DFT results

HSE06 run on Ba6AuP3 (space group P21/m) finished: calculated band gap = 0.22 eV
r²SCAN+rVV10 with HSE06 band edges run on Immm V3B4(001) on Pmc21 AlGaN2(010) [wurtzite (10-10)] (remark: this method failed a lab check: a barrier's change between two metals on one substrate) finished: electron barrier = 2.03 eV, hole barrier = 2.36 eV
r²SCAN+U run on HgCrPuO6 (space group C2/c) finished: mean Bader charge (Hg) = 1.18 e, mean Bader charge (Cr) = 1.91 e, mean Bader charge (Pu) = 2.73 e, mean Bader charge (O) = -0.97 e
r²SCAN+U run on HfMoO4 (space group C2/m) finished: formation energy = -2.92 eV/atom
r2SCAN run on low-temperature monoclinic barium bismuthate(10-1) (space group P21/c), terminated by a half layer of O over O, from the bulk band edges finished: surface ionization energy = 4.56 eV
r2SCAN run on Hg5SeTe4 (space group I-4), (100) surface, 10.2 Å film finished: surface ionization energy = 5.50 eV
r2SCAN run on B2NP (space group Pmn21), external pressure of 6 GPa finished: lattice constant a = 2.854 Å, lattice constant b = 5.029 Å, lattice constant c = 4.702 Å, density = 3.278 g/cm³, mean distance to the nearest neighbour = 1.669 Å, shortest distance from N to its first shell of neighbours = 1.572 Å
r2SCAN run on TaCrC (space group P4/mmm) finished: density = 11.53 g/cm³, energy above competing phases = 53 meV/atom, cohesive energy = 6.76 eV/atom, states at Fermi level = 0.30 per eV per atom
SCAN+rVV10 run on Li2UN2(10-11) (space group P-3m1), 10.5-Å-thick slab (remark: doubtful: it includes the strain energy of another functional's geometry) finished: surface energy = 0.98 J/m2
LDA run on SrMgZnGa2(100) (space group I-4m2), 8.7-Å-thick slab finished: density of states within about 0.2 eV of the Fermi level = 0.511 states/eV per atom
r²SCAN with HSE06 band edges run on ordered ZnSe0.75S0.25 (space group P-43m), F_{Se} defect, growth conditions giving the lowest defect formation energy finished: formation energy with Fermi level at valence band top (charge +1) = -0.25 eV, formation energy with Fermi level at valence band top (charge -1) = 3.77 eV
DD-r²SCANH with spin-orbit coupling run on tetragonal PTO finished: excess of the least direct gap over the band gap by DD-r2SCANH = 0.78 eV
PBEsol+DMFT at 600 K with a fixed double counting, paramagnetic run on Co2Pd3 (space group R-3m) finished: paramagnet's gap by DMFT = 0.0 eV, mass enhancement by DMFT = 2.91, electronic heat capacity coefficient γ by DMFT, per formula unit = 108.3 mJ/(mol K²), instantaneous local moment by DMFT = 1.89 μB, lasting local moment by DMFT = 1.45 μB
HSE06 run on Ag2Ga2TeSe3(20-1) (space group C2), terminated by Ag over Se, from the bulk band edges finished: surface ionization energy = 5.66 eV
rVV10 run on Si4GeSn3 (space group Pmm2), -0.8% biaxial strain in the (010) plane finished: density of states within about 0.2 eV of the Fermi level = 0.043 states/eV per atom, energy relative to the unstrained cell = 1.324 meV/atom, mean in-plane stress, positive in tension = -0.999 GPa
r²SCAN+DMFT at 600 K with a fixed double counting run on V2Mn2C3 (space group R-3m), double counting: fixed, bands: r2scan, kelvin: 600 finished: magnetic ions' share of the states at the poorer edge of the gap by DMFT, taken as 0 if there is no gap or a wide band sets it = 0.00 %
r2SCAN run on Mg2Ag5Ga3(110) (space group P4/mmm) finished: work function = 4.27 eV
r²SCAN+rVV10 run on Cd4MnSe5 (space group I-4) finished: volume = 27.6 Å³/atom
r2SCAN run on Lu2Sc3GaN6 (space group Pm) finished: mean electron effective mass = 0.25 m_e
MEAM (force field) run on CaF2-type platinum dialuminide, -1.2% uniaxial deformation along [001] finished: volume = 17.7 Å³/atom; vs observed: unstrained PtAl2 (Fm-3m): volume 17.20 Å³/atom (diffraction)
BLYP run on monoclinic copper germanium sulfide finished: isotropic shear modulus = 31.1 GPa, isotropic Young's modulus = 79.3 GPa, isotropic Poisson's ratio = 0.273, elastic constant C11 = 111 GPa, elastic constant C12 = 36.2 GPa, elastic constant C13 = 29.5 GPa
rigid-ion Morse (force field) run on gadolinium pyrosilicate (Gd2Si2O7) (space group C2/m), (100) biaxial strain, ε = +1.5% finished: lowest optical phonon at the zone centre (negative if imaginary) = 91.83 cm⁻¹
r2SCAN run on YRuGe (space group I4/mmm) finished: nearest neighbours (Ru–Ge) = 2.59 Å, nearest neighbours (Y–Ru) = 2.89 Å
r2SCAN run on RhPtP (space group F-43m) finished: reflectance (450 nm) = 39 %, reflectance (550 nm) = 57 %, reflectance (633 nm) = 51 %, reflectance (650 nm) = 51 %
r2SCAN run on CaRhF6 (space group R-3) finished: net magnetic moment = 0.12 μB/atom
HSE06 run on bixbyite indium(III) oxide (space group Ia-3), Zr_{In}-F_{i} pair (remark: F_i can rearrange into a lower defect) finished: binding energy (positive if they attract) (Fermi level at mid-gap) = 0.78 eV, binding energy (positive if they attract) (Fermi level at the conduction band's bottom) = 0.78 eV, binding energy (positive if they attract) (between neutral defects) = 2.39 eV
r2SCAN run on SrLa2In6 (space group P6/mmm) (remark: metallic, and in good metals electrons carry most of the heat) finished: bulk over shear modulus = 1.55, longitudinal sound speed = 3.64 km/s, transverse sound speed = 2.14 km/s, mean sound speed = 2.38 km/s, Debye temperature = 231 K, minimum lattice thermal conductivity = 0.47 W/(m K)
r2SCAN run on alpha2-trititanium aluminide finished: interband ε2 (0.5 eV) = 80, interband ε2 (0.75 eV) = 57, interband ε2 (1 eV) = 43, interband ε2 (1.25 eV) = 32, interband ε2 (1.5 eV) = 24, interband ε2 (2 eV) = 26
LDA run on Rb2NiSb2 (space group Cmcm) (remark: doubtful: it includes the strain energy of another functional's geometry) finished: formation energy = -0.27 eV/atom
r2SCAN run on ThIrAl (space group P-62m) finished: interband ε2 (0.5 eV) = 78, interband ε2 (0.75 eV) = 52, interband ε2 (1 eV) = 35, interband ε2 (1.25 eV) = 31, interband ε2 (1.5 eV) = 24, interband ε2 (2 eV) = 20
r²SCAN+rVV10 run on Na3Ce2VSe6 (space group C2/m) finished: band centre from the Fermi level (filled shells, Se 4p) = -2.46 eV
r²SCAN+rVV10 run on La6Sb5S (space group C2/m) finished: elastic constant (C11) = 105 GPa, elastic constant (C12) = 31.7 GPa, elastic constant (C13) = 45.2 GPa, elastic constant (C22) = 105 GPa, elastic constant (C23) = 45.3 GPa, elastic constant (C33) = 91.0 GPa